Computed values

compound & space group & system & theory & remark & result & lab value \\
\hline
Sc-Pd compound Sc₂Pd & P6̄2m & - & r2SCAN & - & states at the Fermi level per eV per atom of its element (Sc 3d) 1.30; states at the Fermi level per eV per atom of its element (Pd 4d) 0.15 & - \\
LiZrO(PO4) & C2/c & - & r2SCAN & - & electron effective mass 2.10 m_e & - \\
Sc-V-Ni compound ScV₂Ni₉ & P4/mmm & - & r2SCAN & - & states at the Fermi level 0.77 per eV per atom & - \\
thoreaulite (Ta₂SnO₆) & - & - & r2SCAN & without LO-TO splitting & highest zone-center phonon 918 cm-1 & - \\
Ba-Ca-Zn-Ag compound BaCaZnAg & Amm2 & - & r2SCAN+SOC & - & formation energy -0.22 eV/atom & - \\
CaZn2Sb2 & P-3m1 & Li on Ca's site & DD-RSH-CAM & - & transition level above valence band (0/-1) 0.00 eV; transition level below conduction band (0/-1) 0.58 eV & - \\
NaMg2AlTe4 & I-42m & - & r2SCAN & - & mean lattice thermal conductivity at 300 K 3.154 W/(m K); lattice thermal conductivity across the c axis at 300 K 3.149 W/(m K); lattice thermal conductivity along the c axis at 300 K 3.164 W/(m K); mean lattice thermal conductivity at 300 K with a single isotope of each element 3.223 W/(m K) & - \\
amorphous S₀.₅₅Ge₀.₄₅ & - & - & r2SCAN+rVV10 & a learned potential made the glass; this method failed its lab check; its conductivities tend to be low & Allen-Feldman thermal conductivity at 300 K 0.251 W/(m K); thermal diffusivity at 300 K 0.164 mm²/s & - \\
PbSnGe₄S₂Te₄ & Cm & - & DD-PBE0 & - & theoretical smallest direct gap 0.786 eV & - \\
MoW₃S₄Te₄ & P3m1 & -3% (0001) biaxial strain, out-of-plane dimension fixed & PET-OMAD-S+D3(BJ) (machine-learned potential) & - & energy relative to the unstrained cell 28.54 meV/atom; mean in-plane stress, positive in tension -8.303 GPa & - \\
Hf5Si3B & P63/mcm & (10-12) surface & r2SCAN & - & surface energy 2.16 J/m2 & - \\
melilite-type Be₂La₂GeO₇ & - & - & r2SCAN+U, at the ground state's structure & - & estimated depth of Ce³⁺'s 5d level below the conduction band 0.32 eV & - \\
strontium niobium vanadium oxide Sr₄Nb₃VO₁₂ & Im3̄m & Nb 3d core level, reference: niobium, in space group 229 & r2SCAN & - & binding energy from the Fermi level 205.08 eV; binding energy shift 2.78 eV; initial state part of the shift 3.17 eV; screening part of the shift -0.40 eV & - \\
chromium rhodium boride Cr₃RhB₃ & Cmcm & - & r2SCAN & - & mean Bader charge (Cr) 0.92 e; mean Bader charge (Rh) -0.76 e; mean Bader charge (B) -0.67 e & - \\
defect chalcopyrite zinc aluminum selenide & - & at a temperature of 300 K & r2SCAN & - & lattice thermal conductivity within one 100 nm grain (a) 4.2 W/(m K); lattice thermal conductivity within one 100 nm grain (b) 4.2 W/(m K); lattice thermal conductivity within one 100 nm grain (c) 4.8 W/(m K) & - \\
TlFeP₂O₈ & C2/m & - & r2SCAN+U & - & distance to the next valence band of its spin 0.04 eV & - \\
orthorhombic perovskite TcSrO₃ & Pnma & - & r2SCAN & - & largest spin moment within a sphere 1.49 μB; mean spin splitting in the top 1 eV of filled states 0.010 eV; mean spin splitting in the bottom 1 eV of empty states 0.008 eV; best other order less best altermagnet 43 meV per magnetic atom & ordered moment = 2.13 μB (for Tc, at a low temperature) \\
cubic indium germanate & - & under uniaxial strain of +2.4% in the [110] direction & PET-OMat-S (machine-learned potential) & - & volume 11.1 Å³/atom & unstrained In2Ge2O7 (C2/m): volume = 12.73 Å³/atom (300 K, diffraction) \\
Ti-Nb-Au compound TiNbAu & P4/nmm & under uniaxial strain of +0.8% in the [100] direction & MACE-MPA-0 (machine-learned potential) & - & energy relative to the unstrained cell 0.396 meV/atom; uniaxial stress, positive in tension 0.902 GPa & - \\
sodium metathioborate & R3̄c & beryllium-for-boron substitution (Be_B) & r2SCAN with HSE06 band edges & - & emission width at 300 K (electron capture at charge 0) 0.48 eV & - \\
CuC₁₀O₂N₂H₈S₂ & P1̄ & - & r2SCAN+rVV10 & - & field gradient Vzz (N) 5.52 ×10²¹ V/m²; field gradient's asymmetry (N) 0.71; quadrupole coupling size (N) 2.73 MHz; highest NQR line (N) 2.54 MHz; field gradient Vzz (Cu) 7.05 ×10²¹ V/m²; field gradient's asymmetry (Cu) 0.85 & - \\
In₃As₂Sb & P6₃mc & - & PBEsol & - & volume 30.3 Å³/atom & - \\
LiVO(CO3) & P21/c & - & r2SCAN+U & - & mean Bader basin volume (Li) 3.1 Å³; mean Bader basin volume (V) 8.2 Å³; mean Bader basin volume (C) 3.0 Å³; mean Bader basin volume (O) 13.1 Å³ & - \\
Sc-In compound Sc₃In₂ & R3̄m & - & r2SCAN & - & absorption of a small sphere in water (400 to 700 nm) 15 μm²/μm³; absorption of a small sphere in water (700 to 1350 nm) 6.6 μm²/μm³ & - \\